Computed values

With r²SCAN-L, we obtain for a neutral gallium vacancy (VGa) (site 2 of 5) in Sr2MgGa7 (space group P-4m2) (30 atoms per supercell) a density of electronic states g(E) within roughly 0.4 eV on either side of the Fermi level of 0.291 states/eV per atom.

Calculations on BaTb2ZnO5 (space group Pnma) with r2SCAN (remark: 4f levels left out) yield an energy above the ground-state hull of 0.0 meV atom⁻¹ and a density of 7.94 g/cc.

With MACE-MPA-0+D3(BJ) (machine-learned potential), we obtain for a copper substitutional on cadmium (CuCd) in MgCdZn2O4 (space group I-4) (substitution level 1/5) a substitution energy of 1.49 eV.

Calculations on a complex of a molybdenum substitutional on tungsten and an oxygen substitutional on sulfur (MoW–OS) in tungstenite (WS2) (space group P63/mmc) with HSE06 yield a total magnetic moment in charge state 0 of 0 μB.

With HSE06, we obtain for K2ZrTaO6 (space group Fm-3m) (biaxial ε∥ = +2.25%, (001) plane) a density of electronic states g(E) within roughly 0.2 eV on either side of the Fermi level of 0.466 states/eV per atom, an E(ε) − E(0) of 16.53 meV atom⁻¹ and an average in-plane stress (tensile positive) of 8.146 GPa.

Calculations on Zr6C3O2 (space group C2/m) with r2SCAN yield a superconducting gap parameter Δ of 0.033 meV, a London magnetic penetration depth of 66 nm, a coherence length ξ of 2300 nm, a Sommerfeld constant γ including the electron-phonon factor (1 + λ) of 9.4 mJ/(K² mol of formula units), a density of states at the Fermi level for both spins of 0.27 per eV per atom and a plasma frequency of 3.5 eV.

Calculations on MnGa4 (space group Im-3m) with r2SCAN (remark: metallic, and in good metals electrons carry most of the heat) yield a B/G ratio of 1.34, a speed of longitudinal sound waves of 5.26 km s⁻¹, a shear wave velocity of 3.22 km s⁻¹, a Debye velocity of 3.55 km s⁻¹, a Debye temp. of 409 K and a minimum lattice thermal conductivity of 0.97 W/(m K). Experiment gives it a Debye temperature of 389 K (cubic PtHg4 type, calorimetric, relaxation calorimetry).

With r2SCAN, we obtain for Co2RhAl8 (space group Immm) a V/N of 13.8 A^3/atom.

With r2SCAN, we obtain for Ni3Al7 (space group Im-3m) a calculated energy band gap of 0.00 eV.

Calculations on MnMoO3(SeO3)·H2O (space group P-1) with r²SCAN+U yield an energy above the ground-state hull of 0.0 meV atom⁻¹ and a density of 4.00 g/cc.

With r2SCAN, we obtain for Pd3PtBi2 (space group Immm) a real relative permittivity (n² − k²) at 633 nm of -9.9 and an imaginary part of the dielectric function at 633 nm of 29.

Calculations on Sr2Ni3Zn2 (space group C2/m) with r2SCAN yield a resistivity × MFP, worst axis of 32.8 ×10⁻¹⁶ Ω m².

Calculations on C26H34N4 (space group P-1) with HSE06 yield a calculated direct band gap of 2.32 eV and a calculated Eg (with SOC) of 2.32 eV.

With r2SCAN, we obtain for GdMoO4Br (space group P-1) an electron effective mass for density of states calculations of 1.3 m0, a conduction-band effective DOS at 300 K of 3.8e+19 cm⁻³, an E(next same-spin CB) − E(lowest CB) of 0.19 eV, an E_CBM(opposite spin) − E_CBM of 0.03 eV, a hole effective mass of 1.2 m0 and a mdh* of 4.1 m0.

With r2SCAN, we obtain for Cs2RhU3O12 (space group R-3m) a shortest Rh–O distance of 1.97 Å, a shortest U–O distance of 2.00 Å and a shortest Cs–O distance of 3.34 Å.

With r2SCAN, we obtain for the (110) facet of ZnGaON (space group Pca21) (outermost layer ZnO, subsurface GaN, from the bulk band edges) a surface ionization potential (IP) of 6.06 eV.